r2SCAN+rVV10 gives NaTaSeF4 (Cc) a volume per atom of 17.9 Å³ per atom.

DFT-r2SCAN predicts that alpha-Ga (-0.5% uniaxial strain parallel to [100]) has a volume per atom of 19.1 Å³ per atom. When unstrained Ga (Cmce) is measured, the volume is 19.59 Å³/atom (diffraction).

r2SCAN+rVV10 predicts that KNaH2 (P63/mmc) has a volume per atom of 17.5 Å³ per atom.

DFT-r2SCAN gives TiRuTe (F-43m) a volume per atom of 18.9 Å³ per atom.

DFT-HSE06 predicts that Mg4TiSi3O12 (P1) has a volume per atom of 10.9 Å³ per atom.

DFT-r2SCAN predicts that AgCuZr2F11 (Cmmm) has a volume per atom of 15.2 Å³ per atom.

DFT-r2SCAN predicts that CaCo2RuB2 (Cmmm) (no spin) has a volume per atom of 11.4 Å³ per atom.

r2SCAN+U+rVV10 predicts that Be2MnF6 (C2/c) has a volume per atom of 11.6 Å³ per atom.

DFT (LDA) predicts that Sc2GaN3 (I4/mmm) has a volume per atom of 10.4 Å³ per atom.

DFT-r2SCAN predicts that Heusler Pd2HfIn has a volume per atom of 17.5 Å³ per atom.

DFT-r2SCAN predicts that KLiF2 (C2/c) has a volume per atom of 14.1 Å³ per atom.

DFT-r2SCAN predicts that Li3ScO3 (P63/mcm) has a volume per atom of 11.3 Å³ per atom.

DFT-r2SCAN predicts that LiBeSi (P4/nmm) has a volume per atom of 13.6 Å³ per atom.

DFT-PBE gives BeSiN2 (P2/m) a volume per atom of 7.7 Å³ per atom. When BeSiN2 (Pna21) is measured, the volume is 8.36 Å³/atom (diffraction).

DFT-PBE predicts that GdRu4Si4 (P4/nmm) has a volume per atom of 15.1 Å³ per atom.

r2SCAN+rVV10 gives K2LiCrF6 (Fm-3m) a volume per atom of 12.2 Å³ per atom.

PET-MAD-S 1.6+D3(BJ) (machine-learned potential) predicts that sphalerite-type CdTe has a volume per atom of 34.5 Å³ per atom. When CdTe (F-43m) is measured, the volume is 34.01 Å³/atom (diffraction).

DFT-PBE gives rocksalt CaSe (Fm-3m) a volume per atom of 26.5 Å³ per atom.

DFT-r2SCAN predicts that La13Rh4Bi9Te4 (R3) has a volume per atom of 33.0 Å³ per atom.

DFT-r2SCAN gives Na3NbO4 (C2/m) a volume per atom of 11.8 Å³ per atom.

optB86b-vdW gives AcBiTe (P4/nmm) a volume per atom of 34.8 Å³ per atom.

PET-OMat-S (machine-learned potential) predicts that Al2AsSb (P-4m2) (+2.4% uniaxial strain parallel to [001]) has a volume per atom of 27.0 Å³ per atom.

DFT-r2SCAN gives NASICON Na4Zr2Si3O12 a volume per atom of 12.9 Å³ per atom. Experiment gives it a volume of 12.87 Å³/atom (diffraction).

DFT-PBEsol gives Ni3Cu3Sn2 (P-6m2) a volume per atom of 13.0 Å³ per atom.